First-principles data

chromium monohydride in P6<sub>3</sub>/mmc was studied in r2SCAN meta-GGA, where its maximum on-site magnetic moment equals 2.34 μ_B, its μ_0M_s equals 0.00 T, its spin polarization ratio at the Fermi energy (absolute value) equals 0.0 % and its energy gain of the FM state over the most stable alternative spin configuration equals -186.4 meV per magnetic atom.

Experimentally, K2O2 (Cmce) has a density of 2.4 g/cm³. Within DFT (PBE), K2O2 in I41/acd is found to have a ρ of 2.29 g/cm³, an E<sub>hull</sub> (compound itself excluded from the hull) of 7 meV per atom and a cohesion energy of 3.04 eV/atom.

Within r2SCAN meta-GGA, Th2NiPt in Amm2 is found to have a volume per atom of 23.4 A^3/atom.

When ZnSnAs2 (I-42d) is measured, the volume is 25.04 Å³/atom (diffraction). Within r2SCAN meta-GGA, chalcopyrite ZnSnAs2 in I-42d is found to have a volume per atom of 25.3 A^3/atom.

Within r2SCAN meta-GGA, Ca2 Ir2 Pd1 Si1 in C2/m is found to have a volume per atom of 17.5 A^3/atom.

alpha-tin was studied in DFT-LDA (remark: doubtful), where its D(E) averaged from about 0.2 eV below to about 0.2 eV above E<sub>F</sub> equals 0.029 states/eV per atom.

Ca1 Ga1 La1 O4 in Pnma was studied in HSE06, on the structure from r2SCAN, where its ε<sub>∞</sub> (HSE06) equals 3.30.

ordered Ba<sub>0.875</sub>Sr<sub>0.125</sub> in Cmmm was studied in r2SCAN meta-GGA, where its ρ equals 3.41 g/cm³ and its cohesion energy equals 2.00 eV/atom.

Within DFT (PBEsol), Ga2 Th1 in P6/mmm is found to have a ρ(300 K) for 8 nm × 8 nm wire of 51.4 μΩ·cm.

Experimentally, CdTe (F-43m) at ambient pressure has a shear modulus of 14.2 GPa and a C44 of 20.2 GPa (300 K). Experimentally, CdTe (cubic, F-43m) at ambient pressure has a C11 of 53.5 GPa and a C12 of 36.7 GPa. Experimentally, CdTe (zincblende, F-43m) at ambient pressure has a Young's modulus of 37 GPa. zinc-blende cadmium telluride in F-43m (6 GPa) was studied in DFT (PBEsol), where its Hill-averaged shear modulus G<sub>H</sub> equals 10.64 GPa, its Young's modulus (Voigt–Reuss–Hill average) equals 30.35 GPa, its elastic tensor component C<sub>11</sub> equals 76.10 GPa, its elastic tensor component C<sub>12</sub> equals 64.56 GPa and its elastic tensor component C<sub>44</sub> equals 16.01 GPa.

Within r2SCAN+rVV10, Li1 Mg2 Sb1 Te1 in P3m1 is found to have a volume per atom of 25.0 A^3/atom.

In2 Li1 Rh1 in Fm-3m was studied in DFT (PBEsol), where its D(E) averaged from about 0.2 eV below to about 0.2 eV above E<sub>F</sub> equals 0.365 states/eV per atom, its average v<sub>F</sub> equals 9.097 10⁵ m/s, its Hill-averaged shear modulus G<sub>H</sub> equals 42.36 GPa, its Young's modulus (Voigt–Reuss–Hill average) equals 112.0 GPa, its elastic tensor component C<sub>11</sub> equals 129.9 GPa and its elastic tensor component C<sub>12</sub> equals 92.39 GPa.

Within DFT (PBEsol), Y4BiAs3 in Pm-3m is found to have a calculated E<sub>gap</sub> of 0.00 eV.

Within HSE06 hybrid DFT, Na2FeO3 in C2 is found to have a calculated direct band gap of 2.19 eV and a ρ of 3.88 g/cm³.

Within r2SCAN meta-GGA, iridium diphosphide in P2<sub>1</sub>/c is found to have an E<sub>f</sub> of -0.83 eV/atom.

Within r2SCAN+rVV10, Ba1 N1 Sb1 in Pnma is found to have a volume per atom of 25.5 A^3/atom.

the (11-20) As2 Ga3 Sb1 surface in P3m1 (film 4.2 angstroms in thickness) was studied in DFT (PBE), where its surface IP equals 5.11 eV.

Within PBEsol+DMFT at 1200 K, paramagnetic, B2 Co1 Hf1 O6 in R-3 (double counting: following, kelvin: 1200) is found to have a band gap of the paramagnetic state from DMFT of 4.8 eV, a largest screened local moment along one axis from paramagnetic DMFT of 2.9 μ_B and a largest instantaneous local magnetic moment along one axis from DMFT of 2.91 μ_B.

Ba1 Ca1 I1 N1 in R3m was studied in r2SCAN+rVV10, where its ρ equals 4.99 g/cm³, its E<sub>hull</sub> (compound itself excluded from the hull) equals 78 meV per atom and its cohesion energy equals 4.01 eV/atom.

Within r2SCAN meta-GGA, O4 Ti1 V1 in Pmn2<sub>1</sub> is found to have a bulk modulus B<sub>0</sub> of 221 GPa.

Within r2SCAN meta-GGA, Ag1 Ca3 Li2 Sb3 in Amm2 is found to have a net spin moment of 0.00 μB per atom.

Within PBEsol+D3(BJ), Bi2Sb2S3Te3 in Cm (remark: doubtful: the gap is so narrow that the bands may be crossed or inverted) is found to have a calculated smallest direct gap of 0.091 eV.

Within DFT (PBEsol), Al1 Ga1 In1 N3 in P3m1 is found to have a volume per atom of 12.4 A^3/atom.

Within DFT (PBEsol), Al2 Ni1 Ru1 in Fm-3m is found to have a calculated E<sub>gap</sub> of 0.00 eV.